trigonal CdMg5Te6 (space group P3m1, trigonal) by HSE06 => calculated minimum direct energy gap 2.560 eV
monoclinic Si6H22N2O6P2 (space group P21/c, monoclinic) by r2SCAN+rVV10 => calculated minimum direct energy gap 4.424 eV
trigonal ZrSnSSe3 (space group P3m1, trigonal) by rVV10 => calculated minimum direct energy gap 0.840 eV
In6AlGaAs8 (space group Amm2), on the lattice of In6AlGaSb8 by B1WC => calculated minimum direct energy gap 0.368 eV
orthorhombic Cu2CdSiSe2Te2 (space group Fmm2, orthorhombic), cell parameters taken from Cu2ZnSiSe2Te2 by PBEsol => calculated minimum direct energy gap 0.333 eV
orthorhombic K2SI3Br3 (space group Fmm2, orthorhombic) by M06-2X => calculated minimum direct energy gap 3.892 eV
Y4Te3S4 (space group C2/m), +1.2% shear strain between [100] and [010] by OFR2 => calculated minimum direct energy gap 1.596 eV
InGa3Te3Se (space group P3m1), -0.75% biaxial strain in the (0001) plane by HSE06+D3 => calculated minimum direct energy gap 1.457 eV, energy relative to the unstrained structure 1.141 meV atom⁻¹, mean in-plane stress (negative in compression) -0.720 GPa
orthorhombic Rb4F3Br (space group Pmmm, orthorhombic) by HSE06 => calculated minimum direct energy gap 5.740 eV
trigonal SrNb2O6 (space group P-31m, trigonal), (0001) biaxial strain, ε = -0.8% by mBJ => calculated minimum direct energy gap 4.731 eV [observed: unstrained SrNb2O6 (P21/c): band gap = 4.18 eV (powder, UV-vis diffuse reflectance absorption edge)]
trigonal BaCaAg2As2 (space group P-3m1, trigonal), +1.5% strain along [11-20], no Poisson relaxation by BEEF-vdW (remark: doubtful: the gap is so narrow that the bands may be crossed or inverted) => calculated minimum direct energy gap 0.044 eV
monoclinic ordered Sn0.2Ge0.8Te (space group Cm, monoclinic), (010) facet, t_film = 6.3 Å by HSE06@PBE => calculated minimum direct energy gap 0.749 eV
γ-TeO2 (space group P212121, orthorhombic), +6.75% [010]/[100] shear strain by HSE06 => calculated minimum direct energy gap 4.529 eV, energy relative to the unstrained structure 5.754 meV atom⁻¹, τ 1.650 GPa [observed: unstrained TeO2 (alpha-TeO2 (paratellurite), P41212): smallest direct gap = 3.79 eV (powder, diffuse reflectance spectroscopy)]
orthorhombic La3NbO7 (space group Cmcm, orthorhombic), +2.4% strain applied along the [010] axis by HSE06 => calculated minimum direct energy gap 4.650 eV, energy relative to the unstrained structure 3.468 meV atom⁻¹, σ (uniaxial, tension positive) 3.255 GPa
tetragonal Li2ZnGeTe4 (space group I-4, tetragonal) by HISS+SOC => calculated minimum direct energy gap 2.231 eV, mh* (harmonic average over directions) 0.320 m_e
beta-GaSe (space group P63/mmc), -1% biaxial strain in the (10-10) plane by DD-RSH-CAM => calculated minimum direct energy gap 2.330 eV [observed: unstrained GaSe (P63/mmc): smallest direct gap = 1.97 eV (powder, diffuse reflectance)]
corundum-type In2S3, +4.5% [0001]/[1-100] shear strain by HSE06 => calculated minimum direct energy gap 1.694 eV, energy relative to the unstrained structure 2.926 meV atom⁻¹, τ 0.931 GPa [observed: unstrained In2S3 (β, I41/amd): smallest direct gap = 2.03 eV (300 K, optical)]
monoclinic CdPb4Se3Te2 (space group Cm, monoclinic), cell parameters taken from CdHg4Se3Te2 by AM05 => calculated minimum direct energy gap 0.775 eV
orthorhombic Rb2TlPO4 (space group Imm2, orthorhombic), cell parameters taken from K2TlPO4 by GW (G0W0@r2SCAN) => calculated minimum direct energy gap 6.099 eV
orthorhombic ZrSnSe4 (space group Cmc21, orthorhombic), two-dimensional (2D) nanosheet, 3 ML by HSE12s => calculated minimum direct energy gap 1.202 eV
tetragonal Na3PO4 (space group I-42m, tetragonal) by HSE06 => calculated minimum direct energy gap 5.939 eV
triclinic PtS2Cl6 (space group P-1, triclinic), under 8 GPa by HSE06+D3(BJ) => calculated minimum direct energy gap 2.933 eV
tetragonal Ca3AsBrCl2 (space group P4/mmm, tetragonal), cell parameters taken from Ca3PBrCl2 by r2SCANh => calculated minimum direct energy gap 2.572 eV
trigonal Ca3STe2 (space group P-3m1, trigonal) by HSE06 => calculated minimum direct energy gap 3.240 eV
tetragonal Ga3N2P (space group I-4m2, tetragonal) by HSE06 => calculated minimum direct energy gap 0.865 eV
rhombohedral CuSiPS (space group R3m, rhombohedral) by HSE06 => calculated minimum direct energy gap 1.867 eV, median energy of optical transitions 5.819 eV
hexagonal ZnTe (space group P6422, hexagonal), under 6 GPa by TPSSh => calculated minimum direct energy gap 1.641 eV [observed: ZnTe (F-43m) at ambient pressure: band gap = 2.3 eV (bulk)]
rhombohedral BiScCl6 (space group R-3, rhombohedral) by RS-DDH => calculated minimum direct energy gap 4.787 eV
hexagonal TeAsCl (space group P63mc, hexagonal), -1.2% strain applied along the [1-100] axis by HSE06+D3 => calculated minimum direct energy gap 1.932 eV, energy relative to the unstrained structure 0.886 meV atom⁻¹, σ (uniaxial, tension positive) -0.871 GPa
Ca8Bi3AsO2 (space group Amm2) by HSE06 => calculated minimum direct energy gap 1.924 eV
monoclinic C18H8N4O2 (space group C2/m, monoclinic) by HSE06+D3(BJ) => calculated minimum direct energy gap 2.874 eV
monoclinic Cu2B2STe2Se (space group C2, monoclinic) by HSE06 => calculated minimum direct energy gap 1.752 eV